Calculated properties

Within vdW-DF3-opt2, rhodochrosite (manganese(II) carbonate) (remark: in its own antiferromagnetic order) is found to have a magnetic moment per atom of 0.00 μB per atom. Within r2SCAN, tetragonal Sc5Ni2Ge (I4/mcm) is found to have a magnetic moment per atom of 0.00 μB per atom. CoPt2Ni (P4/mmm) was studied in r2SCAN, where its magnetic moment per atom equals 0.96 μB per atom. Within r²SCAN+rVV10, orthorhombic Na2CuAs (Cmcm) is found to have a magnetic moment per atom of 0.00 μB per atom. orthorhombic Ti2PdZn2 (Cmmm) was studied in r2SCAN, where its magnetic moment per atom equals 0.00 μB per atom. Within r²SCAN+U+rVV10, monoclinic RbPbMnCl5 (C2/c) is found to have a magnetic moment per atom of 0.00 μB per atom. Within r²SCAN+rVV10, tetragonal In2GaAs3 (I-4m2) is found to have a magnetic moment per atom of 0.00 μB per atom. Within r2SCAN, monoclinic Dy2UC3 (C2/m) (remark: 4f moments left out) is found to have a magnetic moment per atom of 0.00 μB per atom. Within mBEEF, tetragonal Mn2IrCo3Ga2 (P-4m2) is found to have a magnetic moment per atom of 1.21 μB per atom. tetragonal CoPd8 (I4/mmm) was studied in PBEsol, where its magnetic moment per atom equals 0.54 μB per atom. Within r2SCAN, Co3Al3Si (R-3m) is found to have a magnetic moment per atom of 0.20 μB per atom. Within r2SCAN, Co4SbAs3 (Pm) is found to have a magnetic moment per atom of 0.01 μB per atom. Within r2SCAN, tetragonal MgZrCr (P4/nmm) is found to have a magnetic moment per atom of 0.00 μB per atom. Within r²SCAN+U, GaV2O4 (Cm) is found to have a magnetic moment per atom of 0.00 μB per atom. Within rMS-RPBEl, DyMn2Ge2 (I4/mmm) is found to have a magnetic moment per atom of 1.82 μB per atom. orthorhombic GdWB4 (Pbam) was studied in r2SCAN, where its magnetic moment per atom equals 1.17 μB per atom. Within r2SCAN, rhombohedral Cd3(BO3)2 (cadmium orthoborate) (R-3c) is found to have a magnetic moment per atom of 0.00 μB per atom. In the lab, MnGaGe (P4/nmm) shows a saturation moment per atom of 0.5533 μB (4.2 K, saturation magnetization). tetragonal MnGaGe (P4/nmm) was studied in r2SCAN, where its magnetic moment per atom equals 1.03 μB per atom. Li2BeTe2 (I-42d) was studied in r2SCAN, where its magnetic moment per atom equals 0.00 μB per atom. Within r²SCAN+U, orthorhombic CoGa2TiO6 (Ibca) is found to have a magnetic moment per atom of 0.00 μB per atom. Within r2SCAN, rhombohedral YScS2 (R-3m) is found to have a magnetic moment per atom of 0.00 μB per atom. Within HSE03, tetragonal MnTe (manganese(II) telluride) (P4_2/mnm) (remark: not the ground state) is found to have a magnetic moment per atom of 2.50 μB per atom. Within r2SCAN, tetragonal Fe2PtNi3 (P4/mmm) ((001)-plane biaxial strain: -2.4%) is found to have a magnetic moment per atom of 1.29 μB per atom. Within r²SCAN+rVV10, cubic Na6O(SO4)2 (Fm-3m) is found to have a magnetic moment per atom of 0.00 μB per atom.